Within SevenNet-0 (machine-learned potential), cubic AuCo<sub>7</sub> in Fm-3m is found to have a cell volume per atom of 12 A^3/atom.
CsCl-type LaN was studied in r2SCAN, where its cell volume per atom equals 16 A^3/atom. Experimentally, LaN (Fm-3m) has a volume of 18.62 Å³/atom (diffraction).
Within rVV10, rhombohedral As<sub>4</sub>Se<sub>2</sub>S in R-3m (at 1.5 GPa) is found to have a cell volume per atom of 23 A^3/atom.
Within PBEsol, orthorhombic Sn<sub>4</sub>PtIrCaSr in Amm2 (+1% biaxial strain in the (001) plane) is found to have a cell volume per atom of 23 A^3/atom.
monoclinic Ga<sub>8</sub>Si in P2/c was studied in r2SCAN, where its cell volume per atom equals 19 A^3/atom.
Within r2SCAN, CsK2CoH6 in R-3 is found to have a cell volume per atom of 15 A^3/atom.
cubic ordered Be<sub>3</sub>Cd<sub>0.5</sub>Hg<sub>0.5</sub>Se<sub>4</sub> in F-43m was studied in HSE06, where its cell volume per atom equals 20 A^3/atom.
Nd4TeSe5 in P21/m was studied in r²SCAN+rVV10, where its cell volume per atom equals 27 A^3/atom.
Within MACE-MPA-0 (machine-learned potential), monoclinic GaRuFe in Cm (remark: not the ground state) is found to have a cell volume per atom of 13 A^3/atom.
Within SCAN, trigonal Mo<sub>2</sub>W<sub>2</sub>NbC<sub>5</sub> in P3m1 is found to have a cell volume per atom of 11 A^3/atom.
hexagonal IrLa in P6<sub>3</sub>/mmc was studied in PBEsol, where its cell volume per atom equals 24 A^3/atom.
Within PBEsol, rhombohedral WLi<sub>2</sub>NaO<sub>3</sub>F<sub>3</sub> in R3 is found to have a cell volume per atom of 11 A^3/atom.